{"formula": "CaAuSb", "sg": "P63mc", "case": "(0001) surface, ending in Ca over Sb", "xc": "r²SCAN", "work function φ [eV]": 3.11}
{"formula": "monoclinic Ca2FeN2", "sg": "C2/m", "xc": "r²SCAN", "mass-specific isochoric heat capacity at 298 K [J/(g K)]": 0.622}
{"formula": "orthorhombic CsTbZnSe3", "sg": "Cmcm", "case": "Tb on the Cs site", "xc": "r²SCAN+rVV10 with HSE06 band edges", "remark": "further charges may be stable", "no-phonon line energy for hole trapping by the defect in charge state 0 [eV]": 1.94, "lattice relaxation energy for hole capture by the 0 charge state [eV]": 0.88, "emission peak energy for radiative hole capture in charge state 0 [eV]": 1.06, "emission linewidth at room temperature for hole capture by the 0 charge state [eV]": 0.51}
{"formula": "cubic ScCoRuIn", "sg": "F-43m", "xc": "r²SCAN", "imaginary part of the dielectric constant due to interband transitions at 3 eV": 13, "imaginary part of the dielectric constant due to interband transitions at 5 eV": 7.7}
{"formula": "triclinic Sr4Hf3SnO12", "sg": "P-1", "case": "at 600 K", "xc": "r²SCAN", "size of cubic forces relative to harmonic forces in per cent for classical thermal motion": 20, "percentage share of four-phonon interactions in the scattering of heat-conducting phonons": 16, "percentage of κ_lat carried by phonon coherences": 31}
{"formula": "Ti3Ga on 4H-SiC (0001)", "xc": "r²SCAN", "interface energy E_int [J m⁻²]": 0.33}
{"formula": "rhombohedral Rb4PoS", "sg": "R-3m", "xc": "r²SCAN shifted to the HSE06 gap+SOC", "theoretical blueshift of the absorption onset from the bandgap [eV]": 0.16, "direct absorption onset at α = 10 μm⁻¹ [eV]": 2.98, "α_dir(589 nm) [per μm]": 1.8, "ideal PCE at 0.5 μm absorber thickness (direct transitions only) [%]": 23.1}
{"formula": "tetragonal Cs2KErF6", "sg": "I4/m", "xc": "r²SCAN", "atomic volume [Å^3/atom]": 20.7}
{"formula": "Si5S2", "sg": "P-4m2", "xc": "r²SCAN+D4", "shear modulus [GPa]": 27, "Young modulus [GPa]": 65}
{"formula": "cubic copper(I) tetracyanoborate", "sg": "P-43m", "case": "+2% biaxial strain in the (110) plane, other dimensions held", "xc": "B3LYP", "remark": "doubtful: the step to a band edge, which was taken from another method's bands, may not hold here", "theoretical minimum direct band gap [eV]": 5.213}
{"formula": "tetragonal SrRu2B2", "sg": "I4/mmm", "xc": "r²SCAN", "ΔH_f [eV/atom]": -0.41}
{"formula": "rhombohedral Rb4HgAs2", "sg": "R-3m", "xc": "r²SCAN+rVV10 shifted to the HSE06 gap", "theoretical blueshift of the absorption onset from the bandgap [eV]": 0.78, "direct absorption onset at α = 10 μm⁻¹ [eV]": 2.47, "α_dir(589 nm) [per μm]": 1.5, "ideal PCE at 0.5 μm absorber thickness (direct transitions only) [%]": 15.4}
{"formula": "monoclinic NiFeV4O12", "sg": "C2", "xc": "r²SCAN+U", "site-resolved magnetic moment (Ni) [μB]": 1.70, "site-resolved magnetic moment (Fe) [μB]": 3.43}
{"formula": "rhombohedral Pb2AcPaS6", "sg": "R3", "xc": "r²SCAN+rVV10 shifted to the HSE06 gap", "refractive index at 589 nm (E ⊥ c)": 2.78, "refractive index n_c at 589 nm": 2.70}
{"formula": "tetragonal Ti12ZnIn3", "sg": "P4/mmm", "xc": "r²SCAN", "atomic volume [Å^3/atom]": 18.2}
{"formula": "rhombohedral Mg2HgZn2Se5", "sg": "R3m", "case": "+3% uniaxial strain along [11-20], other dimensions held", "xc": "HSE06", "softest optical mode frequency at q = 0 (negative if unstable) [1/cm]": 25.07}
{"formula": "P6_3/mmc WSe2 (0001)/P4mm BaTiO3 (100)", "xc": "r²SCAN+rVV10", "separation work [J m⁻²]": 0.54, "minimum distance across the interface d_min [Å]": 2.96, "interfacial dipole shift [eV]": -0.32}
{"formula": "α-tungsten monoboride", "sg": "I4_1/amd", "xc": "r²SCAN", "imaginary part of the dielectric constant due to interband transitions at 3 eV": 14, "imaginary part of the dielectric constant due to interband transitions at 5 eV": 11}
{"formula": "ErHCl", "sg": "R-3m", "xc": "HSE06", "S_undoped(300 K) with DOS scattering [μV/K]": 60, "S_undoped(600 K) with DOS scattering [μV/K]": 101, "S_undoped(900 K) with DOS scattering [μV/K]": 94}
{"formula": "hexagonal LaPdSb", "sg": "P6_3mc", "xc": "r²SCAN+rVV10", "N(E_F) [per eV per atom]": 0.13}
{"formula": "Gd2(C3H2O6)3·6H2O", "sg": "R32", "xc": "r²SCAN+rVV10", "effective hole mass parallel to the ab plane [m₀]": 4.8, "hole effective mass along [001] [m₀]": 2.2}
{"formula": "tetragonal V4Mn3Rh", "sg": "P4/mmm", "xc": "r²SCAN", "imaginary part of the dielectric constant due to interband transitions at 3 eV": 18, "imaginary part of the dielectric constant due to interband transitions at 5 eV": 10}
{"formula": "monoclinic Zn3In2F8", "sg": "C2/m", "case": "at 300 K", "xc": "r²SCAN+rVV10", "phonon frequency below which 50% of the heat is carried for a grain size of 100 nm [1/cm]": 32, "phonon frequency below which 90% of the heat is carried for a grain size of 100 nm [1/cm]": 182}
{"formula": "orthorhombic Bi3Sb", "sg": "Pmm2", "xc": "r²SCAN+rVV10", "imaginary part of the dielectric constant due to interband transitions at 0.5 eV": 128, "imaginary part of the dielectric constant due to interband transitions at 0.75 eV": 87, "imaginary part of the dielectric constant due to interband transitions at 1 eV": 72, "imaginary part of the dielectric constant due to interband transitions at 1.25 eV": 54, "imaginary part of the dielectric constant due to interband transitions at 1.5 eV": 47, "imaginary part of the dielectric constant due to interband transitions at 2 eV": 44}
{"formula": "tetragonal Mn3Rh12Ir", "sg": "P4/mmm", "xc": "r²SCAN", "largest local spin moment inside an integration sphere [μB]": 3.75}
{"formula": "tetragonal Sc5Ru4Pb", "sg": "P4/mmm", "xc": "derived from VASP (r²SCAN) and from the RPA on formation and cohesion (on r²SCAN's orbitals)", "formation energy difference (RPA − DFT) [eV/atom]": 0.07}
{"formula": "MgFe2O(PO4)2", "sg": "Pnma", "xc": "r²SCAN+U", "energy above the hull (EAH) [meV/atom]": 41, "ρ [g/cc]": 3.57}
{"formula": "tetragonal CaNiCoF6", "sg": "P4_2nm", "xc": "r²SCAN+U", "bulk modulus B_0 [GPa]": 101}
{"formula": "orthorhombic Sr2Ga2O5", "sg": "Pbca", "case": "pH: 7", "xc": "a Pourbaix diagram (r²SCAN, with tabulated energies of ions and oxides)", "thermodynamic driving force for aqueous decomposition at pH 7 and a potential of 1.23 V [eV/atom]": 0.33, "atomic fraction lost to dissolution or gas evolution at pH 7 and 1.23 V (excluding O and H) [%]": 50, "Pilling–Bedworth ratio for the O-containing solids formed at pH 7 and 1.23 V": 0.4}
{"formula": "rhombohedral Fr2LiCr3F12", "sg": "R-3m", "xc": "HSE06", "theoretical energy gap [eV]": 4.80}
{"formula": "tetragonal TiNb4", "sg": "I4/m", "xc": "r²SCAN", "atomic volume [Å^3/atom]": 17.8}
{"formula": "cubic Sc3MgN", "sg": "Pm-3m", "xc": "r²SCAN", "zero-point volume expansion [% of volume]": 0.60, "average atomic volume at room temperature [Å^3/atom]": 18.56, "density at room temperature [g/cc]": 3.10, "bulk modulus without zero-point or thermal effects [GPa]": 96, "bulk modulus K at T = 0 K [GPa]": 94, "bulk modulus K at room temperature [GPa]": 93}